DFT results

Formula  Space group  System  Functional  Remark  Result  experiment
KPtSn2  Cmcm  -  r2SCAN  -  modulus of elasticity in shear 19 GPa; elastic modulus (E) 49 GPa  -
ordered In0.75Ga0.25As  P-43m  -  r²SCAN+rVV10  -  magnetization M 0.00 μB per atom  -
Co7Ge4  P-6m2  -  r2SCAN  -  3d-projected electron count per Co site in the occupied bands 7.9; band center ε_3d − EF of occupied Co states -2.18 eV; 4s-projected electron count per Ge site in the occupied bands 1.5; band center ε_4s − EF of occupied Ge states -9.64 eV; 4p-projected electron count per Ge site in the occupied bands 3.1; band center ε_4p − EF of occupied Ge states -4.33 eV  -
Rb3LiCu2F9  P-3m1  -  r²SCAN shifted to the HSE06 gap  -  computed energy difference ΔE (absorption onset minus band gap) 0.08 eV; E_onset (direct absorption, α = 10/μm) 1.08 eV  -
Sr3Rh2Zn9  Immm  -  r2SCAN  -  mean Bader effective charge QB of Sr 1.33 e; mean Bader effective charge QB of Rh -0.87 e; mean Bader effective charge QB of Zn -0.25 e  -
RuTa4S8  P63/mmc  -  r2SCAN  -  volume per atom 17.6 Å3/atom  -
RbKNaBi  P6_3mc  -  r²SCAN+rVV10  -  6p-projected electron count per Bi site in the occupied bands 4.7; occupied Bi 6p band center relative to the valence band maximum -0.55 eV  -
Rh(111) on MoN(10−11) (δ-MoN structure)  -  -  r²SCAN+rVV10  -  ideal work of separation (W_sep) 3.86 J/m2; Wad (capped at 2γ_metal) 3.86 J/m2; Young contact angle θY 63.5 deg; vertical distance across the interface 1.91 Å  -
Y5IrSe4  I4/mmm  -  r2SCAN  -  color coordinate L* 55; redness (a*) 11; b* value -11; CIELAB chroma C* 16  -
Li4TaNb3O12  R3  Ti_Nb center, site at 0 0 0.86, multiplicity 3, Wyckoff letter a  HSE06  further charges may be stable  trap level Et − Ev (+3/+2) 1.23 eV; trap depth Ec − Et (+3/+2) 3.88 eV; trap level Et − Ev (+2/-1) 1.33 eV; trap depth Ec − Et (+2/-1) 3.78 eV  -
LaHBrCl  R3m  -  r²SCAN+rVV10  -  average electron effective mass 5.30 m0  -
CaPt5  P6/mmm  -  r2SCAN  -  modulus of elasticity in shear 78.3 GPa; elastic modulus (E) 206 GPa; lateral contraction ratio ν 0.32; ρ 15.5 g/cm3; incompressibility K 183 GPa; universal anisotropy index (5G_V/GR + KV/KR − 6) 0.19  -
amorphous InGaZnO4  -  interstitial Cu  HSE06  this method missed its lab check; a learned potential made the glass; only 2 of 6 sites gave a value  σ of the vertical level E − EV over sites, q = +2 → +3 0.05 eV; σ of the vertical level E − EV over sites, q = +2 → +1 0.02 eV  -
LaZnAl  Imm2  (001) in-plane biaxial strain of +1%  r2SCAN  -  minimum optical phonon frequency ω_min at the Γ point (imaginary modes negative) 70.78 cm^-1  -
apatite-type Ba5V3O12F  -  La_Ba center, Wyckoff position 4f (1/3, 2/3, 0.0)  r²SCAN with HSE06 band edges  further charges may be stable  number of unpaired spins in charge state +1 0.00; number of unpaired spins in charge state 0 1  -
Sc2S3  R-3m  -  r²SCAN+rVV10  -  volume per atom 22.5 Å3/atom  -
C8H14O10S2  P2_1  -  r²SCAN+rVV10  -  ΔE_hull 222 meV atom⁻¹; cohesive energy 4.41 eV atom⁻¹; ρ 1.79 g/cm3  -
Ti3V3Sb2  R32  -  r2SCAN  -  worst-axis resistivity scaling figure of merit ρ0 × λ 25.4 ×10⁻¹⁶ Ω m²  -
Sc2CoIr5B2  P4/mbm  -  r2SCAN  -  magnetization M 0.05 μB per atom  saturation moment per atom 0.12 μB (approximate)
MoSe2  R3m  -  HSE06+D3  -  εs 13.9  MoSe2 (P63/mmc): static permittivity 20 (in the basal plane)
SrIrO4  Cmc21  -  r²SCAN shifted to the HSE06 gap  -  refractive index along the a axis at 589 nm 4.89; refractive index along the b axis at 589 nm 3.28; refractive index nc at 589 nm 3.33  -
C17H13BrN4O2  P-1  -  r²SCAN+rVV10 shifted to the HSE06 gap  -  E_onset (direct absorption, α = 1/μm) 3.36 eV; computed energy difference ΔE (absorption onset minus band gap) 0.01 eV; E_onset (direct absorption, α = 10/μm) 3.43 eV; direct absorption coefficient at 589 nm 0.00 per μm; η_max of an ideal 0.5 μm thick solar cell (direct transitions only) 1.8 %  -
Ba2V3O9  P2_1  -  r2SCAN  -  volume per atom 14.9 Å3/atom  volume 14.70 Å³/atom (diffraction)
Cu2ZnSnO4  C2/m  -  PET-MAD-S 1.6 (machine-learned potential)  -  minimum optical phonon frequency ω_min at the Γ point (imaginary modes negative) 100.5 cm^-1; orientation-averaged phonon thermal conductivity at 300 K 8.380 W/mK; isotropic average of the lattice thermal conductivity tensor at 300 K in the absence of isotopic disorder 8.505 W/mK  -